formula, symmetry, case, experimental value, functional, remark, result
LiNi₃CoO₈, "R3̄m, no. 166", temperature: 300, -, "Boltzmann equation in PET-MAD, on a structure that the potential relaxed and DFT didn't", -, "coherence (tunnelling) conductivity normalised to total κ_L at 300 K (BTE, MLIP force constants) 1.09 %; relative contribution of four-phonon processes to the scattering of heat-carrying modes at 300 K, from the Boltzmann transport equation with a machine-learned potential 6.3 %; thermal-conductivity-weighted median phonon mean free path at 300 K from the BTE with a machine-learning interatomic potential 89.5 nm; aa component of the lattice thermal conductivity tensor at 300 K (phonon Boltzmann equation, ML interatomic potential) 32.42 W m⁻¹ K⁻¹; κ_lat along the b axis at 300 K from the phonon Boltzmann equation with a machine-learned potential 32.42 W m⁻¹ K⁻¹; lattice thermal conductivity κ_L in the c direction at 300 K from the phonon BTE with a machine learning interatomic potential 24.24 W m⁻¹ K⁻¹"
BaAg5Sn2, Immm, -, -, r2SCAN meta-GGA, -, unscreened plasma energy of the conduction electrons 4.63 eV; unscreened plasma energy (minimum over polarisation directions) 4.08 eV; lowest plasmon frequency 9.23 eV; −Re(ε)/Im(ε) at a wavelength of 633 nm 0.36; solar absorptance at zero transmittance 39 %; T_lum (film thickness 10 nm) 34 %
ordered CdSe₀.₅S₀.₅, "P3m1, no. 156", "(101̄0) slab, top layer CdSe, then CdS, from the bulk band edges", -, HSE06 hybrid DFT, -, surface ionisation energy 6.44 eV
Sr2RhIr2, Immm, -, -, r2SCAN meta-GGA, -, d(log moment)/d(log volume) 2.01; bulk modulus under hydrostatic loading 92.2 GPa
Cs₄HSeBr, "I4mm, no. 107", -, -, HSE06 hybrid DFT, -, calculated minimum vertical gap between the valence and conduction bands 2.99 eV; bandgap calculated with spin–orbit coupling (SOC) 2.90 eV
Pd₅InGe, "P4/mmm, no. 123", -, -, DFT (PBEsol), -, electronic DOS in a window of about ±0.4 eV centered on the Fermi energy 0.415 states/eV per atom
rhodium, "Fm3̄m, no. 225", -, "shear modulus = 147 GPa (fcc, 298 K, annealed), Young's modulus = 373 GPa (mechanical resonance at room temperature), Poisson's ratio = 0.26 (fcc), C11 = 413 GPa (fcc, 300 K), C12 = 194 GPa (single crystal)", LAK, -, aggregate shear modulus 131 GPa; isotropic Young's modulus 329 GPa; isotropic Poisson's ratio 0.255; C11 355 GPa; C12 157 GPa; C13 157 GPa
RaSr₂Sb₂, "P3̄m1, no. 164", -, -, r²SCAN+rVV10, -, V_zz at the Sb nucleus 1.97 ×10²¹ V/m²; asymmetry parameter of the electric field gradient at Sb 0.00; Sb quadrupolar coupling magnitude 25.8 MHz; max. NQR freq. (Sb) 7.74 MHz
Co₃Nb(PO₄)₄, "Pm, no. 6", -, -, r²SCAN+U, -, 46 component of the elastic stiffness tensor in Voigt notation -5.6 GPa
PbFe₂Cl₈, "C2/m, no. 12", -, -, r²SCAN+U+rVV10, -, mean Pb Bader volume 24.3 Å3; mean Fe Bader volume 11.2 Å3; mean Cl Bader volume 32.1 Å3
HgGa₂TeS₃, "P1, no. 1", -, -, r²SCAN+rVV10, -, energy spacing of the two uppermost valence bands 0.17 eV
NiPdPtGa, F-43m, -, -, r2SCAN meta-GGA, -, Fermi-level DOS projected onto Ni 3d orbitals (per eV per Ni atom) 1.17; Fermi-level DOS projected onto Pd 4d orbitals (per eV per Pd atom) 0.32; Fermi-level DOS projected onto Pt 5d orbitals (per eV per Pt atom) 0.40; Fermi-level DOS projected onto Ga 4s orbitals (per eV per Ga atom) 0.030; Fermi-level DOS projected onto Ga 4p orbitals (per eV per Ga atom) 0.29
Y2CoGa8, P4/mmm, -, -, r2SCAN meta-GGA, -, unscreened plasma energy ħω_pl 5.1 eV; RMS Fermi speed 0.73 ×10⁶ m/s; density of states at the Fermi level for both spins 0.33 per eV per atom; Eliashberg coupling constant λ 0.45; transport electron-phonon coupling constant 0.48; median phonon energy weighted by α_tr²F(ω)/ω 12 meV
YGaN₂, "P3m1, no. 156", "(112̄0) slab, slab thickness = 7.0 Å", -, vdW-DF, doubtful: it includes the strain energy of another functional's geometry, surface energy per unit area 0.92 J/m²
double perovskite cesium sodium bismuth chloride, -, (110) slab, -, r²SCAN+rVV10, -, surface energy per unit area 0.28 J/m²
Ca2OsO6, P-3, -, -, SevenNet-l3i5+D3(BJ) (machine-learned potential), -, B_0 74 GPa
Sc₃Pt₃CuGe₂, "P6̄2m, no. 189", -, -, r2SCAN meta-GGA, -, electronic density of states at the Fermi level N(E_F) 0.43 per eV per atom
ordered Hf₀.₅Zr₀.₅Ni₂Ga, "P6̄m2, no. 187", -, -, r2SCAN meta-GGA, -, formation energy per atom -0.61 eV atom⁻¹
BaCaMoF₇, "P2₁/c, no. 14", -, -, r²SCAN+U, -, saturation magnetization 0.23 T
In₃Al₄As₄Bi₃, "R3m, no. 160", under an applied pressure of 1 GPa, -, PET-OMat-S (machine-learned potential), -, atomic volume 29.5 Å3/atom
Ca₂IrZnC, "P4/mmm, no. 123", under an applied pressure of 5 GPa, -, HSE06 hybrid DFT, -, electronic DOS in a window of about ±0.2 eV centered on the Fermi energy 0.309 states/eV per atom
CaYRh₂Ga, "Imm2, no. 44", -, -, r2SCAN meta-GGA, -, formation energy per atom -0.79 eV atom⁻¹
MnCrAsO₆, "P4₂nm, no. 102", -, -, r²SCAN+U and HSE06, -, wavenumber ν̃ of the most intense IR line 538 1/cm; band strength A of the most intense IR absorption 2913 km/mol; sum of IR intensities 9574 km/mol; highest polar longitudinal optical phonon frequency 823 1/cm
RbCeO(AsO4), C2/c, -, -, r2SCAN meta-GGA, -, V_zz at the Rb nucleus -5.20 ×10²¹ V/m²; asymmetry parameter of the electric field gradient at Rb 0.74; Rb quadrupolar coupling magnitude 16.8 MHz; max. NQR freq. (Rb) 9.13 MHz; V_zz at the Ce nucleus 22.7 ×10²¹ V/m²; asymmetry parameter of the electric field gradient at Ce 0.73